Within a hybrid's calculation of manganese's light (HSE06 ΔSCF on r2SCAN+U's structure, scaled to measurement), Na3Mg4Au3Sb2O12 (space group C2/m, No. 12) is found to have a Mn²⁺ emission energy of 1.53 eV.
Mg4CdSe5 (space group Cmc21, No. 36) (ion: Mn2+) was studied in a hybrid's calculation of manganese's light (HSE06 ΔSCF on r2SCAN+U's structure, scaled to measurement), where its Mn²⁺ emission energy equals 2.244 eV.
Mg2Ge3O8 (space group C2/m) was studied in a hybrid's calculation of manganese's light (HSE06 ΔSCF on r2SCAN+U's structure, scaled to measurement), where its Mn²⁺ emission energy equals 1.779 eV.
LiCdAlF6 (space group P6322, No. 182) (ion: Mn2+) was studied in a hybrid's calculation of manganese's light (HSE06 ΔSCF on r2SCAN+U's structure, scaled to measurement), where its Mn²⁺ emission energy equals 2.49 eV.
BaZn2O3 (space group Immm, No. 71) was studied in a hybrid's calculation of manganese's light (HSE06 ΔSCF on r2SCAN+U's structure, scaled to measurement), where its Mn²⁺ emission energy equals 1.637 eV.